Calculations on Pd4Cu3Au (Pmma) with r²SCAN yield an enthalpy of formation of -0.09 eV atom⁻¹.

Calculations on a substitutional potassium impurity at the barium site in Ba₂Ga₆O₁₁ (Pnnm, no. 58) (Wyckoff position 4g (0.03, 0.15, 0)) with r2SCAN with HSE06 band edges (remark: further charges may be stable) yield a 300 K emission peak width (FWHM) for capture of a CBM electron by the 0 charge state of 0.68 eV.

Calculations on Mo₅Si₃ (P6₃/mcm, no. 193) with r²SCAN yield an optical dielectric constant (real part, 633 nm) of 4.2 and an imaginary dielectric function ε2(633 nm) of 21.

With r2SCAN+U, we obtain for TlGaUCl₆ (P3̄1c, no. 163) an E_above_hull of 122 meV/atom and a calculated density of 3.89 g cm⁻³.

Calculations on Ca₂MgSe₃ (Immm, no. 71) with GGA-PBEsol (remark: without LO-TO splitting) yield a highest phonon wavenumber at q = 0 (without LO–TO splitting) of 227 cm-1.

With r²SCAN, we obtain for the Sc 2p core level of Sc5AsSe4 (Immm) (reference: scandium, in space group 194) a Fermi-referenced EB of 399.26 eV, a XPS binding energy shift of 0.96 eV, an initial-state contribution to the binding energy shift of 1.33 eV and a screening contribution to ΔEB of -0.37 eV.

With vdW-DF-cx, we obtain for cyanospinel K₂Zn(CN)₄ a volume of 22.5 Å3/atom. Measurements on it find a volume of 22.41 Å³/atom (diffraction).

Calculations on a (110) slab of HfNb₂CN₂ (I4mm, no. 107) (film thickness 11.1 Å) with PET-OMAD-S (machine-learned potential) yield a surface energy per unit area of 1.41 J m⁻².

Calculations on NiMnO2F2 (P2/c) with r2SCAN+U yield a number of 2p electrons per fluorine atom in filled states of 5.7 and a band center ε_2p − E_VBM of occupied F states of -4.44 eV.

With r2SCAN with HSE06 band edges, we obtain for Cr in contact with GaAs (110) (remark: this method failed a lab check: a barrier's change between two contacts on one III–V crystal; this method failed a lab check: a barrier's change between two nitrides or other such compounds on Si or Ge) an electron barrier height of 0.22 eV and a hole barrier height of 1.00 eV. When Cr on GaAs is measured, the Schottky barrier for electrons is 0.77 eV (single crystal, (100) face, n-type, I-V) and the Schottky barrier for holes is 0.56 eV (single crystal, (100) face, p-type, I-V).

Calculations on Tl₄PbTe₃ (I4/mcm, no. 140) with r2SCAN+D3 yield a volume of 32.5 Å3/atom. Measurements on it find a volume of 31.96 Å³/atom (diffraction).

With r²SCAN, we obtain for Ga₃AlN₄ (Cm, no. 8) (remark: signs depend on the cell's orientation) a piezoelectric constant d31 of 2.0 pC/N, a piezoelectric constant d32 of -0.8 pC/N, a piezoelectric constant d33 of -1.2 pC/N and a piezoelectric constant d35 of 0.1 pC/N.

Calculations on CaGaN (P4/nmm, no. 129) with r2SCAN+rVV10 yield a calculated density of 4.37 g cm⁻³, a ΔE vs. competing phases of -11 meV/atom, a crystal binding energy relative to isolated atoms of 4.25 eV atom⁻¹ and an electronic DOS g(EF) of 0.14 per eV per atom. Experiment gives CaGaN (phase not stated) a density of 4.29 g/cm³ (tetragonal).

With r2SCAN shifted to the HSE06 gap, we obtain for SrMg₃TiN₄ (I4₁/a, no. 88) a refractive index extrapolated to infinite wavelength of 2.27, a clamped-ion dielectric permittivity ε(∞) of 5.14, a 589 nm refractive index of 2.37, a birefringence Δn at long wavelengths of 0.053, a birefringence at 589 nm of 0.071 and an Abbe coefficient of 17.

Calculations on a substitutional gallium impurity at the carbon site in Si₂(CN₂)N₂ (Aea2, no. 41) with DD-RSH-CAM yield an acceptor ionization energy (0/−1) of 2.75 eV and an acceptor level (0/−1) below Ec of 4.72 eV.

Calculations on AuS₂O₆F₂ (P1̄, no. 2) with r2SCAN+rVV10 yield a number of 5d electrons per gold atom in filled states of 9.2, a band center ε_5d − E_VBM of occupied Au states of -2.61 eV, a number of 3p electrons per sulfur atom in filled states of 1.3, a band center ε_3p − E_VBM of occupied S states of -7.40 eV, a number of 2p electrons per oxygen atom in filled states of 4.8 and a band center ε_2p − E_VBM of occupied O states of -4.13 eV.

With r²SCAN, we obtain for C migration by the interstitial mechanism in BN (zinc-blende, charge 0) (remark: this method missed its lab check) a migration energy Em for 3D transport of 1.81 eV.

With r2SCAN+rVV10, we obtain for AgBiPtTe3 (Pnma) a bulk resistivity times mean free path along the axis where the product is largest of 122 ×10⁻¹⁶ Ω m².

Calculations on a substitutional lithium impurity at the strontium site in Sr₇GeN₆ (Pbcn, no. 60) (8d site (0.04, 0.24, 0.52)) with r2SCAN with HSE06 band edges (remark: further charges may be stable) yield an acceptor ionization energy (0/−1) of 0.48 eV and an acceptor level (0/−1) below Ec of 1.68 eV.

Calculations on a neutral zirconium vacancy in Zr₂Cr₃Si (P6₃/mmc, no. 194) (vs. pure elements, 36 atoms/cell) with r²SCAN yield a ΔEf of 3.72 eV.

Calculations on PbLu₂Se₄ (Pnma, no. 62) with HSE yield a computed minimum direct band gap of 2.60 eV, a computed energy gap including spin-orbit interaction of 1.99 eV and a computed minimum vertical band gap in the presence of SOC of 2.17 eV.

With vdW-DF3-opt2, we obtain for hercynite (FeAl₂O₄) a computed electronic band gap of 0.00 eV.

Calculations on Sr₄Pd₄Al (P4₂/n, no. 86) with r²SCAN yield an optical dielectric constant (real part, 633 nm) of -5.3 and an imaginary dielectric function ε2(633 nm) of 11.

Calculations on Sc₂Se₂S (C2/m, no. 12) with r²SCAN yield a clamped-ion dielectric permittivity ε(∞) of 8.12, an ionic dielectric constant ε_ion of 14.5, a refractive index (RI) of 2.85, an optical birefringence of 0.123, a sub-bandgap reflectance of 0.231 and a clamped-ion polarisability of 19.5 Å³ per formula unit.

With r2SCAN+U, we obtain for Sr₂CrSnO₆ (P4/mmm, no. 123) a rigidity modulus of 48.2 GPa, an elastic modulus of 132 GPa, a Poisson's ratio of 0.37, a calculated density of 5.95 g cm⁻³, a bulk modulus of 175 GPa and a universal anisotropy index (5G_V/GR + KV/KR − 6) of 37.

With r2SCAN+rVV10, we obtain for CsHoCdTe₃ (Cmcm, no. 63) (absolute temperature 300 K) a frequency at which the normalised accumulated lattice thermal conductivity reaches 50% of 31 cm-1 and a frequency at which the normalised accumulated lattice thermal conductivity reaches 90% of 78 cm-1.

With r²SCAN, we obtain for TiV₅Ga₂ (P4̄m2, no. 115) a number of 3d electrons per titanium atom in filled states of 2.9, an occupied Ti 3d band center relative to the Fermi level of -1.63 eV, a number of 3d electrons per vanadium atom in filled states of 3.9, an occupied V 3d band center relative to the Fermi level of -1.50 eV, a number of 4s electrons per gallium atom in filled states of 1.2 and an occupied Ga 4s band center relative to the Fermi level of -7.23 eV.

Calculations on CsPb₃Cl₇ (C2/m, no. 12) with r2SCAN+rVV10 yield an effective mass of electrons of 0.54 m_0.

Calculations on CoV2O6·2H2O (Pnma) with r2SCAN+U yield a net spin moment of 0.00 μB per atom.

Calculations on NbVMn2 (Pmma) with r²SCAN yield a bulk resistivity times mean free path along the axis where the product is largest of 12.2 ×10⁻¹⁶ Ω m² and a spin polarisation of the current of 10 %.

With r2SCAN+rVV10, we obtain for C₆H₃OP (Pnma, no. 62) a Bader volume averaged over C sites of 17.7 Å^3, a Bader volume averaged over H sites of 4.7 Å^3, a Bader volume averaged over P sites of 4.0 Å^3 and a Bader volume averaged over O sites of 19.2 Å^3.

With r²SCAN, we obtain for K₂TlSc₃F₁₂ (R3̄m, no. 166) a first-neighbor distance r(Sc–F) of 1.96 Å, a first-neighbor distance r(K–F) of 2.57 Å and a first-neighbor distance r(Tl–F) of 2.83 Å.